Calculations on TlZnGaO₄ in R3m, No. 160 with r²SCAN shifted to the HSE06 gap yield a computed absorption edge offset above Eg of 0.04 eV, an energy at which direct absorption first reaches 10 per micrometre of 3.57 eV, a linear absorption coefficient (direct transitions, 589 nm) of 1.9 per μm and an ideal solar cell efficiency for a 0.5 μm thick absorber with direct absorption only of 20.9 %.
With DFT (r2SCAN), we obtain for YScCo2Ga in Imm2 a ρλ along the worst axis of 36.6 ×10⁻¹⁶ Ω m².
Calculations on Er₂Cu₂O₅ in Pna2₁, No. 33 with DFT (r2SCAN) yield an electron DOS mass mde of 12 mₑ, a Nc at 300 K of 9.9e+20 per cm³, an energy separation to the next conduction band of the same spin of 0.00 eV, a valence-band hole effective mass of 12 mₑ, a density of states effective mass of holes of 11 mₑ and a hole effective density of states (Nv) at 300 K of 8.8e+20 per cm³.
With DFT-PBEsol, we obtain for YZnAsO in P4/nmm, No. 129 a length of lattice vector a of 3.910 Å, a cell parameter along the c axis of 8.763 Å, a mass density of 6.077 g/cm^3 and a mean nearest-neighbor separation of 2.385 Å. Measurements on YZnAsO (P4/nmm) find a = 3.942, c = 8.84 Å (single crystal, single-crystal X-ray diffraction).
Calculations on Cd₃SSeTe in Cm, No. 8 with hybrid DFT (HSE06) yield an electron effective mass of 0.12 mₑ.
With r²SCAN+SOC, we obtain for electrons in Ba(BrO3)2·H2O in C2/c a maximum PF/τ at 300 K of 13 ×10¹⁰ W/(m K² s), a maximum PF/τ at 600 K of 24 ×10¹⁰ W/(m K² s) and a maximum PF/τ at 900 K of 30 ×10¹⁰ W/(m K² s).
With DFT (r2SCAN), we obtain for a neutral tantalum vacancy (site 1 of 3) in VTaC₂ in P3, No. 143 (36-atom supercell, referenced to the pure elements) a defect formation energy of 7.4 eV.
Calculations on ScGaO₃ in R3̄, No. 148 with DFT (r2SCAN) yield an E_hull of 56 meV atom⁻¹, a cohesive energy of the solid of 5.99 eV per atom and a mass density of 5.08 g/cm^3.
Calculations on Ti₂NbRh₃ in P4/mmm, No. 123 with HSEsol yield a volume of 15 A^3/atom.
With r²SCANh, we obtain for indium vanadate in Cmcm, No. 63 a high-frequency dielectric constant of 3.69, a lowest optical phonon frequency ω_opt(Γ) of 110 cm⁻¹ and a highest phonon frequency at Γ with the non-analytical term correction of 1033 cm⁻¹.
With hybrid DFT (HSE06), we obtain for C₁₁H₁₃NO in P2₁, No. 4 a computed min. direct gap of 4.93 eV and a computed Eg (with SOC) of 4.73 eV.
Calculations on I-42d ZnSnAs2(100) on F-43m ZnSe(100), fit 2 with r²SCAN+rVV10 with dielectric-dependent hybrid r²SCAN band edges (remark: not checked against measurements) yield a VBO (ZnSnAs₂ relative to ZnSe) of 1.55 eV and a CBO (ZnSnAs₂ relative to ZnSe) of -0.57 eV.
With TM, we obtain for KMn₂Br₇ in Cmmm, No. 65 (remark: not the ground state) a largest single-site spin moment (m_max) of 3.765 Bohr magnetons.
Calculations on Ru₅Pt in Amm2, No. 38 with DFT (r2SCAN) yield a volume of 14 A^3/atom.
Calculations on K2CdFCl3 in Immm with SevenNet-l3i5 (machine-learned potential) yield a bulk elastic modulus of 25 GPa.
Calculations on TlGaCr₂O₈ in P3̄m1, No. 164 with DFT (r2SCAN) yield an E_hull of 13 meV atom⁻¹, a cohesive energy of the solid of 4.65 eV per atom, a mass density of 4.50 g/cm^3 and a SOC-corrected formation energy of -1.752 eV per atom.